DFT results

r²SCAN predicts that Cs₃PaF₈ in C2/c, #15 has a formation energy per atom of -3.6 eV per atom.
r2SCAN+rVV10 gives Th₄GeAsSe₂ in P2/m, #10 a number of electrons in occupied 4p states per Ge atom of 2.9, a barycentre of the filled part of the Ge 4p band referenced to the Fermi energy of -2.16 eV, a number of electrons in occupied 4s states per As atom of 1.4, a barycentre of the filled part of the As 4s band referenced to the Fermi energy of -11.20 eV, a number of electrons in occupied 4p states per As atom of 3.6 and a barycentre of the filled part of the As 4p band referenced to the Fermi energy of -3.33 eV.
r2SCAN+rVV10 predicts that MnIrO₆ in C2, #5 has a Mn quadrupolar asymmetry parameter η_Q of 0.95.
r²SCAN gives Ni₆Ge₂B in P6̄2m, #189 a 11 component of the elastic stiffness tensor in Voigt notation of 321 GPa, a 12 component of the elastic stiffness tensor in Voigt notation of 157 GPa, a 13 component of the elastic stiffness tensor in Voigt notation of 182 GPa, a 33 component of the elastic stiffness tensor in Voigt notation of 224 GPa and a 44 component of the elastic stiffness tensor in Voigt notation of 109 GPa.
r2SCAN shifted to the HSE06 gap + SOC predicts that Ra₂BiTaO₆ in R3̄, #148 has a n(0) of 2.25, an electronic part of the relative permittivity (ε_el) of 5.04, a refractive index at 589 nm of 2.34, a long-wavelength birefringence of 0.003, a birefringence Δn at 589 nm of 0.002 and a ν_d of 15.
r²SCAN gives Y₂Pt₄AlSi₃ in P4̄m2, #115 a color coordinate L* of 72, a color coordinate a* of 8, a b* (CIELAB color) of 7 and a CIELAB chroma C* of 10.
HISS gives the (001) face of Mg₂YGa₄ in C2/c, #15 (t_film = 8.7 Å) a theoretical band-gap energy of 0.0 eV.
r²SCAN predicts that NaGdCu₂F₈ in I422, #97 has an in-plane electron effective mass m*_ab of 5.8 m0 and an electron effective mass along the c axis of 2.1 m0.
r2SCAN+rVV10 with HSE06 band edges predicts that a Se-site vacancy in 2H-tungsten diselenide has a full width at half maximum of the emission band at 300 K for hole capture at charge -1 of 0.19 eV.
PBEsol gives the (110) face of VMnGa in I4mm, #107 (t_film = 12.6 Å) a work function φ of 4.8 eV.
r²SCAN predicts that K₃Cu₂HP₄O₁₄ in P1̄, #2 has a 44 component of the elastic stiffness tensor in Voigt notation of 16.0 GPa, a 55 component of the elastic stiffness tensor in Voigt notation of 32.5 GPa, a 66 component of the elastic stiffness tensor in Voigt notation of 27.1 GPa, a 14 component of the elastic stiffness tensor in Voigt notation of 0.9 GPa, a 15 component of the elastic stiffness tensor in Voigt notation of -6.7 GPa and a 16 component of the elastic stiffness tensor in Voigt notation of 0.4 GPa.
r²SCAN gives Y₂IrGe₂ in P4/mbm, #127 an absorption cross section per particle volume (C_abs/V) for a small sphere immersed in water, 400 to 700 nm of 12 μm²/μm³ and an absorption cross section per particle volume (C_abs/V) for a small sphere immersed in water, 700 to 1350 nm of 6.1 μm²/μm³.
r²SCAN predicts that Zr2RuGa3 in P63/mmc has a Zr-4d N(E_F) per eV per Zr atom of 0.97, a Ru-4d N(E_F) per eV per Ru atom of 0.75, a Ga-4s N(E_F) per eV per Ga atom of 0.015 and a Ga-4p N(E_F) per eV per Ga atom of 0.097.
PET-OMat-S (machine-learned potential) predicts that Na2ScSbTe4 in P2/m has a lowest Γ-point phonon frequency excluding acoustic modes (imaginary reported as negative) of 43.76 cm-1.
r2SCAN with HSE06 band edges gives N-site S in SrMg₂N₂ in P3̄m1, #164 (growth conditions most conducive to defect formation) a defect formation enthalpy with the Fermi energy at midgap of 1.77 eV.
r2SCAN + SOC gives Pd₁₄PtIn in Amm2, #38 a spin magnetization of 0.21 T.
r²SCAN predicts that CoCu₃ in R3̄m, #166 has a lowest Γ-point phonon frequency excluding acoustic modes (imaginary reported as negative) of 79.86 cm-1.
revTPSS predicts that tetragonal sodium tetrahydroborate in P4₂/nmc, #137 has a formation energy per atom of -0.3 eV per atom. Measurements on NaBH4 (Fm-3m) find a formation enthalpy of -188.6 kJ/mol (298 K).
r2SCAN+rVV10 gives Ti₀.₅₁Bi₀.₄Nb₀.₀₉O₁.₈₄₅ glass (remark: a learned potential made the glass; this method failed its lab check; its conductivities tend to be low) a thermal conductivity (Allen-Feldman, 100 K) of 0.362 W/mK, a thermal conductivity (Allen-Feldman, 150 K) of 0.522 W/mK, a thermal conductivity (Allen-Feldman, 200 K) of 0.641 W/mK, a thermal conductivity (Allen-Feldman, 250 K) of 0.726 W/mK, a thermal conductivity (Allen-Feldman, 400 K) of 0.862 W/mK and a thermal conductivity (Allen-Feldman, 500 K) of 0.904 W/mK.
r²SCAN gives TlZnP₃O₉ in Pbcm, #57 a volume of 14 Å3/atom. Measurements on it find a volume of 14.10 Å³/atom (diffraction).
r²SCAN gives Sr₃Al₂ZrO₈ in P3̄m1, #164 a 11 component of the elastic stiffness tensor in Voigt notation of 197 GPa, a 12 component of the elastic stiffness tensor in Voigt notation of 78.0 GPa, a 13 component of the elastic stiffness tensor in Voigt notation of 53.1 GPa, a 33 component of the elastic stiffness tensor in Voigt notation of 257 GPa, a 44 component of the elastic stiffness tensor in Voigt notation of 45.4 GPa and a 14 component of the elastic stiffness tensor in Voigt notation of 1.1 GPa.
r2SCAN+rVV10 with HSE06 band edges gives a Se interstitial in ScSbSe₃ in P2₁/m, #11 (growth conditions most conducive to defect formation) (remark: further charges may be stable) a defect formation enthalpy with the Fermi energy at midgap of 1.11 eV.
r2SCAN+D3(BJ)-ATM gives W₃VS₆Se₂ in P3m1, #156 (P = 2 GPa) a magnetic moment per atom of 0.1 μB per atom.
PET-MAD-S 1.6 (machine-learned potential) gives Na5NCl2 in R-3m a lowest Γ-point phonon frequency excluding acoustic modes (imaginary reported as negative) of 77.02 cm-1.